{"formula": "CoPt2", "sg": "R-3m", "xc": "r²SCAN", "theoretical density [g/cm^3]": 17.49, "formation energy with respect to competing phases [meV atom⁻¹]": 53, "atomisation energy per atom [eV per atom]": 5.46, "N(EF) [per eV per atom]": 0.81}
{"formula": "orthorhombic FeAl2Ge", "sg": "#36", "xc": "r²SCAN", "theoretical density [g/cm^3]": 5.30, "atomisation energy per atom [eV per atom]": 4.01, "N(EF) [per eV per atom]": 0.27}
{"formula": "tetragonal Ni15Zn4As", "sg": "#123", "xc": "r²SCAN", "theoretical density [g/cm^3]": 9.14, "formation energy with respect to competing phases [meV atom⁻¹]": 21, "atomisation energy per atom [eV per atom]": 4.05, "N(EF) [per eV per atom]": 0.62}
{"formula": "monoclinic NiIr2O5", "sg": "#8", "xc": "r²SCAN+U", "theoretical density [g/cm^3]": 10.53, "formation energy with respect to competing phases [meV atom⁻¹]": 44, "N(EF) [per eV per atom]": 0.37}
{"formula": "tetragonal NbWNi6", "sg": "#123", "xc": "r²SCAN", "theoretical density [g/cm^3]": 11.05, "formation energy with respect to competing phases [meV atom⁻¹]": 19, "atomisation energy per atom [eV per atom]": 5.45, "N(EF) [per eV per atom]": 0.48}
{"formula": "rhombohedral Al6C3N2", "sg": "#166", "xc": "r²SCAN", "theoretical density [g/cm^3]": 3.04, "formation energy with respect to competing phases [meV atom⁻¹]": 101, "atomisation energy per atom [eV per atom]": 5.54, "measured": "density 3.04 g/cm³"}
{"formula": "silicon zirconium oxynitride glass (Si0.95Zr0.05O0.286N1.143)", "xc": "r²SCAN+rVV10", "remark": "a learned potential made the glass", "density (d) [g/cm^3]": 3.079, "elastic modulus (E) [GPa]": 206.357, "average cation CN": 4.063, "average bond length [Å]": 1.749, "per-atom formation energy [eV per atom]": -1.396}
{"formula": "Sc6MnNi", "sg": "Amm2", "xc": "r²SCAN", "theoretical density [g/cm^3]": 3.75, "formation energy with respect to competing phases [meV atom⁻¹]": 22, "atomisation energy per atom [eV per atom]": 4.14, "N(EF) [per eV per atom]": 0.96}
{"formula": "pyrite-type magnesium ditelluride", "sg": "#205", "xc": "r²SCAN", "theoretical density [g/cm^3]": 5.234, "mean NN distance [Å]": 2.833, "unit-cell edge length a [Å]": 7.079, "mean Te NN distance [Å]": 2.767, "measured": "a = 7.025 Å (diffraction)"}
{"formula": "amorphous Ge36Te39Se25", "xc": "r²SCAN+rVV10", "remark": "a learned potential made the glass", "density (d) [g/cm^3]": 5.067, "elastic modulus (E) [GPa]": 22.356, "mean coordination number ⟨r⟩": 2.720, "average bond length [Å]": 2.564, "per-atom formation energy [eV per atom]": -0.032}
{"formula": "gamma-tungstic oxide", "xc": "r²SCAN", "theoretical density [g/cm^3]": 7.18, "measured": "density 7.16 g/cm³ (specific gravity)"}
{"formula": "Ruddlesden-Popper Sr3Mn2O7", "xc": "r²SCAN", "theoretical density [g/cm^3]": 5.59, "formation energy with respect to competing phases [meV atom⁻¹]": 13, "atomisation energy per atom [eV per atom]": 5.35}
{"formula": "Pd3Bi2S2", "sg": "I213", "xc": "r²SCAN+rVV10", "theoretical density [g/cm^3]": 9.20, "formation energy with respect to competing phases [meV atom⁻¹]": 1, "atomisation energy per atom [eV per atom]": 3.91, "N(EF) [per eV per atom]": 0.21}
{"formula": "trigonal ThTe2 (thorium ditelluride)", "sg": "#164", "xc": "r²SCAN+rVV10", "theoretical density [g/cm^3]": 6.74, "formation energy with respect to competing phases [meV atom⁻¹]": 79, "atomisation energy per atom [eV per atom]": 5.13}
{"formula": "hexagonal InMoN2", "sg": "#194", "xc": "r²SCAN", "theoretical density [g/cm^3]": 7.70, "formation energy with respect to competing phases [meV atom⁻¹]": 117, "atomisation energy per atom [eV per atom]": 4.65, "N(EF) [per eV per atom]": 0.54}
{"formula": "amorphous Fe73B17Y10", "xc": "r²SCAN", "remark": "a learned potential made the glass", "density (d) [g/cm^3]": 6.818, "per-atom formation energy [eV per atom]": 0.034}
{"formula": "monoclinic MgAgAlSe3", "sg": "#8", "xc": "r²SCAN", "theoretical density [g/cm^3]": 4.354, "mean NN distance [Å]": 2.449, "unit-cell edge length a [Å]": 13.74, "b-axis lattice constant [Å]": 4.056, "c lattice constant [Å]": 6.014, "lattice parameter β (conventional cell) [degrees]": 115.7}
{"formula": "amorphous Si50Sr41Ti9 oxide", "xc": "a learned potential", "mass per unit volume [g/cm^3]": 3.427, "number density (ρN) [atoms/nm³]": 67.048, "average cation coordination": 5.344}
{"formula": "Ti8C5", "sg": "R-3m", "xc": "r²SCAN", "theoretical density [g/cm^3]": 4.58, "formation energy with respect to competing phases [meV atom⁻¹]": 21, "atomisation energy per atom [eV per atom]": 6.66, "N(EF) [per eV per atom]": 0.34}
{"formula": "orthorhombic VNiPt", "sg": "#63", "xc": "r²SCAN", "theoretical density [g/cm^3]": 12.99, "formation energy with respect to competing phases [meV atom⁻¹]": 89, "atomisation energy per atom [eV per atom]": 5.39, "N(EF) [per eV per atom]": 0.64}
{"formula": "trigonal SrMg2As2", "sg": "#164", "xc": "r²SCAN+rVV10", "theoretical density [g/cm^3]": 3.83, "formation energy with respect to competing phases [meV atom⁻¹]": -130, "atomisation energy per atom [eV per atom]": 3.50}
{"formula": "cubic ZnTe (zinc telluride)", "sg": "#216", "xc": "r²SCAN", "theoretical density [g/cm^3]": 5.61, "formation energy with respect to competing phases [meV atom⁻¹]": -402, "atomisation energy per atom [eV per atom]": 2.44, "measured": "density 5.7 g/cm³ (300 K), cohesive energy 109 kcal/mol, or 2.36 eV per atom (ZnS type, atomization enthalpy at 298 K, thermochemical cycle)"}
{"formula": "Te0.53Se0.27Ge0.2 glass", "xc": "r²SCAN+rVV10", "remark": "a learned potential made the glass", "density (d) [g/cm^3]": 5.086, "elastic modulus (E) [GPa]": 18.648, "mean coordination number ⟨r⟩": 2.467, "average bond length [Å]": 2.588, "per-atom formation energy [eV per atom]": -0.024}
{"formula": "amorphous (Ta2O5)0.336(SiO2)0.322(HfO2)0.28(Al2O3)0.063", "xc": "r²SCAN+rVV10", "remark": "a learned potential made the glass", "density (d) [g/cm^3]": 6.415, "elastic modulus (E) [GPa]": 90.320, "average cation CN": 5.222, "average bond length [Å]": 1.916, "per-atom formation energy [eV per atom]": -3.136}
{"formula": "Ti0.38Zr0.28Y0.21Lu0.13O1.83 glass", "xc": "r²SCAN+rVV10", "remark": "a learned potential made the glass", "density (d) [g/cm^3]": 5.491, "elastic modulus (E) [GPa]": 128.966, "average cation CN": 6.277, "average bond length [Å]": 2.132, "per-atom formation energy [eV per atom]": -3.607}
{"formula": "orthorhombic La4FeIn", "sg": "#71", "xc": "r²SCAN", "theoretical density [g/cm^3]": 6.61}
{"formula": "tetragonal LiGeBS4", "sg": "#82", "xc": "r²SCAN", "theoretical density [g/cm^3]": 2.72, "formation energy with respect to competing phases [meV atom⁻¹]": 3, "atomisation energy per atom [eV per atom]": 4.06}
{"formula": "tetragonal Cu2MgSnS4 (copper magnesium tin sulfide)", "sg": "#121", "xc": "r²SCAN", "theoretical density [g/cm^3]": 4.01, "formation energy with respect to competing phases [meV atom⁻¹]": 19, "atomisation energy per atom [eV per atom]": 3.80}
{"formula": "Ti4Te5", "sg": "C2/m", "xc": "r²SCAN+rVV10", "theoretical density [g/cm^3]": 6.28, "formation energy with respect to competing phases [meV atom⁻¹]": 14, "atomisation energy per atom [eV per atom]": 4.43, "N(EF) [per eV per atom]": 0.41}
{"formula": "tetragonal In4SnSe8", "sg": "#81", "xc": "r²SCAN+rVV10", "theoretical density [g/cm^3]": 5.27, "formation energy with respect to competing phases [meV atom⁻¹]": 32, "atomisation energy per atom [eV per atom]": 3.33}
{"formula": "rucklidgeite (PbBi2Te4)", "xc": "r²SCAN+rVV10", "theoretical density [g/cm^3]": 7.78, "measured": "density 7.93 g/cm³ (trigonal, X-ray density)"}
{"formula": "vacancy-ordered double perovskite rubidium hexachlorostannate", "case": "+1% uniaxial strain along [001]", "xc": "r²SCAN", "theoretical density [g/cm^3]": 3.152, "mean NN distance [Å]": 2.702, "d_min(Sn–first shell) [Å]": 2.446, "distance from Sn to its farthest first-shell neighbor [Å]": 2.452, "mean lateral strain ε_lat [%]": -0.321}